DFT results

In the lab, Sr (Fm-3m) shows a longitudinal speed of sound of 2.7 km/s, a transverse speed of sound of 1.45 km/s and a Debye temperature of 147 K (compiled low-temperature limit). When α-Sr is calculated with rev-vdW-DF2, the vL is 2.82 km s⁻¹, the speed of sound (shear) is 1.61 km s⁻¹ and the Debye temperature TD is 131 K. When Nb (Im-3m) is measured, the longitudinal speed of sound is 4.92 km/s (polycrystal, 293 K) and the transverse speed of sound is 2100 m/s, or 2.1 km/s (bcc). When Nb (Im-3m) is calculated with SCAN, the vL is 4.79 km s⁻¹ and the speed of sound (shear) is 1.31 km s⁻¹. When In (I4/mmm) is measured, the longitudinal speed of sound is 2.56 km/s (polycrystal, 293 K), the transverse speed of sound is 710 m/s (A6 (tetragonal)) and the Debye temperature is 108 K (tetragonal, 0 K, calorimetric). When bct In is calculated with optB86b-vdW, the vL is 2.64 km s⁻¹, the speed of sound (shear) is 1.04 km s⁻¹ and the Debye temperature TD is 113 K. When CoSb2O6 (P4_2/mnm) is calculated with revPBE, the vL is 6.53 km s⁻¹, the speed of sound (shear) is 3.62 km s⁻¹ and the Debye temperature TD is 516 K. Experiment gives Ni (Fm-3m) a longitudinal speed of sound of 6.04 km/s (polycrystal, 295 K), a transverse speed of sound of 3.017 km/s (fcc, polycrystal) and a Debye temperature of 450 K (fcc). When γ-Ni is calculated with r2SCAN, the vL is 6.30 km s⁻¹, the speed of sound (shear) is 3.45 km s⁻¹ and the Debye temperature TD is 517 K. Experimentally, SnS (Pnma) has a longitudinal speed of sound of 3715 m/s (ultrasonic pulse echo), a transverse speed of sound of 1701 m/s, or 1.701 km/s (ultrasonic pulse echo) and a Debye temperature of 270 K (orthorhombic, 80 K). We ran r2SCAN+D3 on alpha-SnS and found that its vL is 3.43 km s⁻¹, its speed of sound (shear) is 2.06 km s⁻¹ and its Debye temperature TD is 229 K. We ran revPBE+D3 on intermetallic CeNi2Al3 (P6/mmm) and found that its vL is 6.23 km s⁻¹, its speed of sound (shear) is 3.71 km s⁻¹ and its Debye temperature TD is 490 K. When Si28.4Ca10.9B2.5O32N26.2 glass is calculated with r2SCAN+rVV10 (remark: a learned potential made the glass), the vL is 7.02 km s⁻¹ and the transverse elastic wave velocity is 3.98 km s⁻¹. When Nb2O5 glass is calculated with r2SCAN+rVV10 (remark: a learned potential made the glass; the cells have voids), the vL is 4.18 km s⁻¹ and the transverse elastic wave velocity is 2.41 km s⁻¹. Measurements on TiRh3 (Pm-3m) find a Debye temperature of 526 K (calorimetric). We ran r2SCAN+D3 on L12 TiRh3 and found that its vL is 6.52 km s⁻¹, its speed of sound (shear) is 3.68 km s⁻¹ and its Debye temperature TD is 505 K. When Ba (Im-3m) is measured, the longitudinal speed of sound is 2.16 km/s, the transverse speed of sound is 1160 m/s (295 K) and the Debye temperature is 110 K (compiled low-temperature limit). We ran r2SCAN+rVV10 on Ba (Im-3m) and found that its vL is 2.17 km s⁻¹, its speed of sound (shear) is 1.31 km s⁻¹ and its Debye temperature TD is 106 K. Experimentally, ZrRh3 (Pm-3m) has a Debye temperature of 436 K (calorimetric). When L12 ZrRh3 is calculated with PBE+D3, the vL is 6.00 km s⁻¹, the speed of sound (shear) is 3.36 km s⁻¹ and the Debye temperature TD is 448 K. Experimentally, IrSb3 (Im-3) has a longitudinal speed of sound of 4675 m/s (skutterudite, 298 K, ultrasonic), a transverse speed of sound of 2717 m/s, or 2.717 km/s (skutterudite, 298 K, ultrasonic) and a Debye temperature of 303 K (skutterudite). We ran LAK on IrSb3 (Im-3) and found that its vL is 4.51 km s⁻¹, its speed of sound (shear) is 2.69 km s⁻¹ and its Debye temperature TD is 296 K.